Simulation summary

We ran r2SCAN+rVV10 on LaYTe<sub>6</sub> (Amm2, No. 38) and found that its mean atomic volume is 31.2 Å^3/atom.
As measured, Ni3Te2 (P21/m) has a volume of 17.41 Å³/atom (diffraction). We ran r2SCAN meta-GGA on Ni<sub>3</sub>Te<sub>2</sub> (R32, No. 155) and found that its mean atomic volume is 17.6 Å^3/atom.
We ran r2SCAN meta-GGA on SrNpO<sub>3</sub> (Imma, No. 74) and found that its mean atomic volume is 16.0 Å^3/atom.
We ran EAM (force field) on FePd<sub>2</sub>Ni (I4/mmm, No. 139) and found that its mean atomic volume is 13.3 Å^3/atom.
When Y<sub>2</sub>MgAu<sub>4</sub>Zn<sub>3</sub> (P-4m2, No. 115) is calculated with r2SCAN meta-GGA, the mean atomic volume is 19.7 Å^3/atom.
When a disordered solid solution of CaVAlO<sub>4</sub> (Pnma, No. 62) is calculated with r2SCAN+U, the mean atomic volume is 10.0 Å^3/atom.
We ran PET-OMAD-S (machine-learned potential) on In<sub>2</sub>Al<sub>2</sub>PAs<sub>3</sub> (P-4m2, No. 115) and found that its mean atomic volume is 24.8 Å^3/atom.
We ran r2SCAN+rVV10 on SrGa<sub>2</sub>P<sub>2</sub> (R-3m, No. 166) and found that its mean atomic volume is 22.1 Å^3/atom.
When Ca9Sn3Si4O16I8 (P1) is calculated with r2SCAN+rVV10, the mean atomic volume is 21.2 Å^3/atom.
We ran r2SCAN meta-GGA on Y<sub>2</sub>Rh<sub>3</sub>CuSi<sub>4</sub> (P-4m2, No. 115) and found that its mean atomic volume is 16.3 Å^3/atom.
When HfRh<sub>7</sub>As<sub>2</sub> (I4/mmm, No. 139) is calculated with r2SCAN meta-GGA, the mean atomic volume is 15.3 Å^3/atom.
We ran DFT-LDA on CaHf2Ir2 (I4/mmm) and found that its mean atomic volume is 20.8 Å^3/atom.